Calculated properties

## NaCuZrS3 (Cmcm)
HSE06 with spin–orbit coupling results
Seebeck coefficient at zero doping and 900 K with 1/τ(E) ∝ DOS(E): 268 μV K⁻¹

## shimazakiite-4O (Ca2B2O5), (100) surface plane, outermost layer CaO (out of Ca2BO4), subsurface CaBO3 (out of Ca2BO4) and B, from the bulk band edges
r²SCAN results
VBM depth below vacuum: 5.5 eV

## BaNbO3(110) [Pm-3m]/SiGe(110) [F-43m] interface
r²SCAN+rVV10 results
shortest film–substrate distance: 1.73 Å
interface dipole: -1.58 eV

## Cu2SiP2 (I-42d)
PET-OMAD-S (machine-learned potential) results
remark: without LO-TO splitting
maximum zone-center phonon frequency (no LO-TO splitting): 522 cm^-1

## PbAg2Te3 (Immm), (001) surface plane
the study of adsorption in HSE06+D4 (starting from r²SCAN+rVV10's structures) results
HSE06-D4 adsorption energy of CO: -0.24 eV

## CaRhN (P4/mmm), (110) surface, 10.1 Å film
HSE06 results
density of states N(E) averaged over approximately E_F ± 0.2 eV: 0.300 states/eV per atom

## Ga2TeSe2 (Cc)
r²SCAN+rVV10 and r²SCAN results
α_e: 0.578
e⁻ polaron binding energy: 13 meV
hole Fröhlich coupling constant: 0.986
E_b (hole polaron): 23 meV
mean longitudinal optical phonon energy: 22 meV

## Bi2AgNi (P-3m1), (10-10) surface plane, 11.1 Å film
PBEsol results
WF: 4.1 eV

## GaInScN3 (P3m1), at 6 GPa
MVS results
calculated E_g: 2.4 eV

## NpThCa2N4 (P2/m)
HSE06 results
calculated lowest direct bandgap: 1.17 eV

## PuGaCl5 (C2/c)
r²SCAN+rVV10 results
E above hull: 245 meV per atom
energy of cohesion: 3.63 eV atom⁻¹
volumetric mass density: 3.85 g cm⁻³
energy of formation including the spin-orbit interaction: -1.707 eV atom⁻¹

## CoTa4P (P4/mcc)
r²SCAN results
superconducting gap Δ: 0.030 meV
superconducting London penetration depth: 120 nm
coherence length in the superconducting state: 1200 nm
phonon-enhanced Sommerfeld coefficient: 8.1 mJ/(K² mol of formula units)
density of states at the Fermi level for both spins: 0.41 per eV per atom
Drude plasma energy: 2.0 eV

## VAgK2S4 (Fddd), on the r2SCAN+rVV10 structure
evGW0 results
calculated E_g: 3.1 eV

## HgCl2 (Pnma), on the r2SCAN+rVV10 structure
evGW0 results
calculated E_g: 5.5 eV
experiment: band gap = 4.4 eV

## Ba3Cu3Zn8 (Immm)
r²SCAN results
hyperbolic spectral bandwidth Δ(ħω): 0.00 eV
average interband contribution to Im(ε) in the 800–2500 nm range: 30

## ε-InSe, at 2 GPa
rev-vdW-DF2 results
softest optical mode frequency at q = 0 (negative if unstable): 25.32 cm^-1
Tr(κ_L)/3 at 300 K: 5.282 W/m·K
lattice contribution to the thermal conductivity normal to the c axis at 300 K: 6.726 W/m·K
c-axis lattice thermal conductivity at 300 K: 2.394 W/m·K
mean κ_lat of the monoisotopic crystal at T = 300 K: 5.371 W/m·K
experiment: InSe (R3m) at ambient pressure: thermal conductivity = 8.5 W/(m K) (in the basal plane, 295 K, beam-offset time-domain thermoreflectance); InSe (γ, R3m) at ambient pressure: thermal conductivity = 10.42 W/(m K) (in the basal plane), thermal conductivity = 0.76 W/(m K) (along c)